Simulation summary

crystal	space group	system	method	remark	result	measured
RuB2-type OsB2	-	-	r²SCAN+rVV10	-	formation energy from the elements -0.23 eV per atom	-
ErRe2Si2	Pmmn	-	r2SCAN meta-GGA	-	D_calc 11.66 g/cm³; signed distance to the hull of all other phases (positive above) 325 meV/atom; electronic DOS g(EF) 0.52 per eV per atom	-
Lu2PI2	P-3m1	-	r2SCAN meta-GGA	-	phonon-limited resistivity along the most conductive direction at 300 K 23.01 uOhm cm; ratio of the largest to the smallest principal resistivity 47.38; r2SCAN electron-phonon resistivity at 77 K in the Ziman approximation 6.38 uOhm cm; temperature coefficient of the phonon-limited resistivity at 300 K in r2SCAN 0.36 % per K; τ_Drude (300 K, r2SCAN) 13.8 fs; unscreened plasma frequency ωp from the r²SCAN functional 3.22 eV	-
CoZn5O6	Cm	-	MACE-MPA-0 (machine-learned potential)	not the ground state	Voigt–Reuss–Hill shear modulus 39.75 GPa; polycrystalline Young's modulus (Hill) 108.2 GPa; Poisson's ratio (Hill) 0.362; polycrystalline longitudinal elastic wave velocity vl 5.838 km s⁻¹; polycrystalline transverse sound velocity 2.717 km s⁻¹; ΘD (elastic) 393.7 K	-
Mn3Cl2	R-3m	-	HSE06 hybrid DFT	-	electronic band gap at the HSE06 level 0.00 eV	-
Al2PAs	P-4m2	-	r2SCAN meta-GGA	-	CBM effective mass 0.30 mₑ	-
GeOCl2	Cmc2_1	-	r2SCAN meta-GGA	-	net magnetic moment μ 0.00 μ_B/atom	-
Ba3O(OH)4	P-3m1	-	HSE06 hybrid DFT	-	calculated minimum direct band gap 4.71 eV	-
Th4OsAs3	P4/nmm	-	r2SCAN meta-GGA	-	net magnetic moment μ 0.00 μ_B/atom	-
Ta3Co2PtSn3	Imm2	-	r2SCAN meta-GGA	-	bulk modulus B0 178 GPa	-
Pt2PdSi	I4/mcm	(101) facet	r2SCAN meta-GGA	-	surface formation energy 1.46 J/m²	-
Ni3Bi2S2	R-3m	-	r2SCAN meta-GGA	-	D_calc 7.31 g/cm³; signed distance to the hull of all other phases (positive above) 199 meV/atom; cohesive energy (E_coh) 3.61 eV per atom; electronic DOS g(EF) 0.44 per eV per atom	Ni3Bi2S2 (parkerite, Pmc21): density = 8.4 g/cm³
hexagonal VB2	-	-	PET-OMAD-S (machine-learned potential)	without LO-TO splitting	highest-frequency Γ mode without LO–TO splitting 932 cm-1	-
ullmannite-type PdSbTe	-	-	r2SCAN meta-GGA	-	atomic volume 24.1 Å³ per atom	volume = 23.27 Å³/atom (diffraction)
ZrBe2	P6/mmm	-	r²SCAN+rVV10	-	net magnetic moment μ 0.00 μ_B/atom	-
Na2BaZrS4	I-42d	-	r2SCAN meta-GGA	-	net magnetic moment μ 0.00 μ_B/atom	-
Sc2TiRh5B2	P4/mbm	-	r2SCAN meta-GGA	-	D_calc 8.36 g/cm³; signed distance to the hull of all other phases (positive above) -22 meV/atom; cohesive energy (E_coh) 6.17 eV per atom; electronic DOS g(EF) 0.21 per eV per atom	-
MgZnO2	P3m1	uniaxial strain ∥ [0001]: +3%	PET-OMAD-S (machine-learned potential)	-	atomic volume 12.0 Å³ per atom	-
CsSbO2	C2/c	-	r²SCAN+rVV10	-	calculated bandgap energy 2.75 eV	-
Ac3Pt4Ge4	C2/m	-	DFT (PBEsol)	-	atomic volume 22.1 Å³ per atom	-
rhombohedral perovskite KNbO3	-	at 2 GPa	HSE06@PBE	-	calculated direct gap Eg,dir 4.716 eV	-
PbTe	P-6m2	-	DFT (PBE)	-	atomic volume 35.8 Å³ per atom	PbTe (Fm-3m): volume = 33.61 Å³/atom (298 K, diffraction)
CaCd2	P6_3/mmc	-	r2SCAN meta-GGA	-	flat-surface absorptance averaged over the solar spectrum 28 %; localised surface plasmon Q factor (−ε1/ε2) for 555 nm light 0.80; power reflection coefficient at 555 nm 68 %; luminous transmittance in daylight (10 nm film) 30 %; difference in reflectivity between polarization directions at a wavelength of 555 nm 7 points	-
NaMnO2	I41/amd	-	r²SCAN+U	-	maximal altermagnetic spin-splitting energy 0.30 eV; average altermagnetic spin splitting 0.079 eV	-
FeSiO4	I-4	-	r²SCAN+U	-	largest atomic magnetic moment 3.17 μB; magnetisation μ0M 0.00 T; magnetic energy difference ΔE = E_other − EFM (lowest-energy other order) -8 meV per magnetic atom	-
Ir2RhPt	P4mm	-	DFT (PBEsol)	-	bulk modulus B0 334 GPa	-
U2Pt	Pnma	-	r2SCAN meta-GGA	-	net magnetic moment μ 0.00 μ_B/atom	-
Mn3GeH	Pm-3m	-	r2SCAN meta-GGA	-	net magnetic moment μ 0.00 μ_B/atom	-
Cd(OH)Cl	P63mc	-	HSE06 hybrid DFT	-	calculated minimum direct band gap 4.05 eV	-
KBrCl2	Pa-3	-	a fit to the RPA's screening (on r²SCAN's bands)	-	inverse screening length 1.23 Å⁻¹	-
LiMg2AuF8	P1	-	r2SCAN meta-GGA	-	formation energy from the elements -2.79 eV per atom	-
Ta4WOsTe2	P4mm	-	r²SCAN+rVV10	-	atomic volume 19.6 Å³ per atom	-